First-principles data

r²SCAN with HSE06 band edges gives InGaAs2(110) with an Al overlayer (remark: this method failed a lab check: a barrier's change between two contacts on one III–V crystal; this method failed a lab check: a barrier's change between two nitrides or other such compounds on Si or Ge) an electron Schottky barrier of -0.0682 eV and a hole Schottky barrier of 0.587 eV.
r²SCAN+rVV10 gives alpha-arsenic(III) telluride (C2/m) an elastic stiffness constant C46 of 5.7 GPa.
r²SCAN with HSE06 band edges predicts that N_S in Ga4CdAs4S (R3m) (in the growth that favours it most) has a formation energy ΔEf with the Fermi level at the center of the bandgap of 1.42 eV.
r²SCAN+rVV10 gives Pa2MgRb2Te6 (C2/m) an electron effective mass along the b axis of 2.9 m_e, a me* along a of 2.9 m_e and an effective mass of electrons along the ab-plane normal of 33 m_e.
r²SCAN+rVV10 predicts that BiScO3 (C2/c) has a lattice thermal conductivity κa at 300 K from r2SCAN BTE calculations of 2.50 W/mK, a b-axis κl at T = 300 K obtained by solving the BTE with the r²SCAN functional of 2.23 W/mK, a κL,c(300 K) from DFT (r2SCAN) + phonon BTE of 2.20 W/mK, a cutoff MFP giving half of the total lattice thermal conductivity at 300 K by the BTE with the r2SCAN meta-GGA of 8.5 nm, an isotopically pure average lattice thermal conductivity at 300 K (r2SCAN, BTE) of 2.36 W/mK and a 4ph scattering rate Γ_4ph normalised by the total rate for heat-carrying modes at 300 K (BTE with r2SCAN force constants) of 19.2 %.
r2SCAN meta-GGA gives Ca4SrSi2 (I4/mmm) (remark: the magnetic order is undecided) a largest atom-resolved magnetic moment of 0.08 μB and a saturation magnetic polarisation Js of 0.01 T.
r²SCAN+rVV10 predicts that Ba2Si2Te5 (Pna2_1) has an electron density-of-states effective mass of 1.0 m_e, a conduction band effective density of states Nc at 300 K of 2.6e+19 cm⁻³, an energy separation to the next conduction band of 0.00 eV, a valence-band hole effective mass of 1.6 m_e, an effective hole mass for density of states calculations of 2.2 m_e and an effective DOS Nv (T = 300 K) of 8.1e+19 cm⁻³.
G0W0 from r²SCAN, plus r²SCAN's shift by spin-orbit coupling predicts that AgNbO3 (silver niobium oxide) (Pbcm) (on the r2SCAN structure) has a computed bandgap energy of 3.25 eV. When it is measured, the band gap is 2.8 eV (polycrystal, UV-vis absorption).
HSE06 hybrid DFT predicts that BiVO4 (bismuth orthovanadate) (C2) has a computed bandgap energy of 4.27 eV.
HSE06 hybrid DFT predicts that F_O in Nb2O5 glass (mean over sites) (remark: this method failed its lab check; a learned potential made the glass; only 2 of 6 sites gave a value) has an effective correlation energy U_eff at q = 0 of 0.12 eV.
r²SCAN+rVV10 predicts that Lu5CsSe8 (C2/m) has a shortest Lu–Se bond length of 2.71 angstrom and a shortest Cs–Se bond length of 3.75 angstrom.
rVV10 gives PdPtSe4 (C2/m) (+1.5% biaxial strain in the (100) plane, other dimensions held) a lowest q = 0 optical phonon frequency ν_opt (minus sign if imaginary) of 81.43 cm-1.
r2SCAN meta-GGA predicts that the 193Ir Mössbauer parameters of IrRhYGe2 (P4/nmm) has a δ(Ir) relative to metallic Ir of -0.52 mm/s.
r2SCAN meta-GGA predicts that the K2NiF4-type VSr2O4 (001) surface (top layer O, then Sr) has a displacement of surface oxygen atoms away from the middle of the slab of -0.02 angstrom.
r2SCAN meta-GGA predicts that Al4AgPd3Ca2 (P-4m2) has a shortest Pd–Al bond length of 2.46 angstrom, a shortest Ag–Al bond length of 2.55 angstrom and a shortest Ca–Pd bond length of 3.32 angstrom.
r²SCAN with spin–orbit coupling gives gibbsite (alumina trihydrate) a spin-orbit-induced spin splitting in the valence band of 0.00 meV, a valence-band spin-splitting coefficient α of 0.00 eV Å, a conduction-band spin splitting of 0.00 meV and a spin-splitting parameter α of the conduction band of 0.00 eV Å.